monoclinic KAuI4 (potassium tetraiodoaurate) (P2_1/c, No. 14) by r2SCAN-L => calculated widest gap near the Fermi level 1.959 eV, calculated gap between filled and empty levels 0.407 eV
LiNbO3-type zinc metatitanate (R3c, No. 161) by HSE06 => calculated widest gap near the Fermi level 4.570 eV, calculated gap between filled and empty levels 4.570 eV; vs experiment: ZnTiO3 (R-3): band gap = 3.1 eV
tetragonal Al6As7Ga (I-4m2, No. 119), neutral interstitial H, cell size N_atoms = 28 by HSE06 (remark: doubtful) => calculated widest gap near the Fermi level 1.659 eV
rhombohedral AgBr6Na2Sb (R3, No. 146), S incorporated on the Br sublattice (site 1 of 2), 1 out of 24 by PBEsol => calculated widest gap near the Fermi level 1.425 eV, calculated gap between filled and empty levels 0.000 eV
orthorhombic Ca3Mn2O7 (Cmc2_1, No. 36), Cr incorporated on the Mn sublattice, 1 out of 8 by r2SCAN0 (remark: not the ground state; doubtful: the cell isn't fully relaxed) => calculated widest gap near the Fermi level 2.794 eV, calculated gap between filled and empty levels 2.794 eV, net spin moment of the cell 23 μB, largest spin moment on one atom 2.713 μB; vs experiment: undoped Ca3Mn2O7 (Cmc21): band gap = 1.29 eV (polycrystal, 295 K, diffuse reflectance)
monoclinic Ba4Bi2S (C2/m, No. 12), neutral interstitial S, cell size N_atoms = 28 by AM05 => calculated widest gap near the Fermi level 0.350 eV, calculated gap between filled and empty levels 0.350 eV
In3GaS4 (Pm) by vdW-DF-cx => calculated widest gap near the Fermi level 1.784 eV, calculated gap between filled and empty levels 1.784 eV
tetragonal CsF5K2Pd (P4/mbm, No. 127) by r2SCANh => calculated widest gap near the Fermi level 4.029 eV, calculated gap between filled and empty levels 4.029 eV